First-principles data

Na4Zr2Ge3O12 in R-3c; HSE; theoretical Eg^dir 5.60 eV; ρ_calc 3.90 g/cc; energy relative to competing phases 9 meV/atom
monoclinic InSSb in C2/m, monoclinic, (100) surface plane, S-terminated, with Sb beneath, from the bulk band edges; HSE; CBM depth below vacuum 3.84 eV
CaPd6Si4 in P-6m2; r²SCAN; hyperbolic bandwidth 0.00 eV; ⟨ε2^inter⟩ (800–2500 nm) 39
trigonal BiCaCl6Fr in P312, trigonal; r²SCAN+rVV10; heat of formation -2.00 eV/atom
trigonal Ga3S6Sc in P-31c, trigonal; r²SCAN, Reuss's bound at 300 K; bulk modulus in the Reuss approximation at T = 300 K from the r2SCAN meta-GGA 13.9 GPa
YMgAu2Ga2 in P-3m1; r²SCAN; ε′(633 nm) -3.8; imaginary permittivity ε″ at 633 nm 8.4
tetragonal MgNi3Zn2 in P4/mmm, tetragonal; r²SCAN; magnitude of the Zn quadrupole coupling constant 2.74 MHz; position of the highest-frequency peak in the zinc NQR spectrum 0.822 MHz
rhombohedral LaNb3O12Sr3 in R3, rhombohedral, at 300 K; r²SCAN; lattice thermal conductivity (kL) 2.2 W/(m K); isotope-pure lattice thermal conductivity (LTC) 2.2 W/(m K); lattice thermal conductivity at a crystallite size of 100 nm 1.8 W/(m K); thermal diffusivity due to phonons 0.90 mm²/s; CV/V 2.47 MJ/(m³ K); mode-heat-capacity-weighted average anharmonic linewidth as a percentage of frequency 4.0
monoclinic In2Li2S6Si in Cc, monoclinic; HSE06+D3; theoretical VBM–CBM gap 3.27 eV; vs lab value: band gap = 3.61 eV (powder)
monoclinic BrCs4FO in P2_1/m, monoclinic; r²SCAN+rVV10; E(VB) − E(VB−1) 0.00 eV
orthorhombic PtS5Ta2 in Cmcm, orthorhombic; r²SCAN+rVV10; percentage of solar radiation absorbed by an opaque slab 66 %; T_lum (film thickness 10 nm) 45 %; hyperbolic bandwidth 0.00 eV; ⟨ε2^inter⟩ (800–2500 nm) 5.2
Sr2PdH6 in I4/mmm; r²SCAN; Vzz at the Sr nucleus -0.35 ×10²¹ V/m²; Sr quadrupolar asymmetry parameter ηQ 0.00; magnitude of the Sr quadrupole coupling constant 2.56 MHz; position of the highest-frequency peak in the strontium NQR spectrum 0.427 MHz; Vzz at the Pd nucleus -9.84 ×10²¹ V/m²; Pd quadrupolar asymmetry parameter ηQ 0.00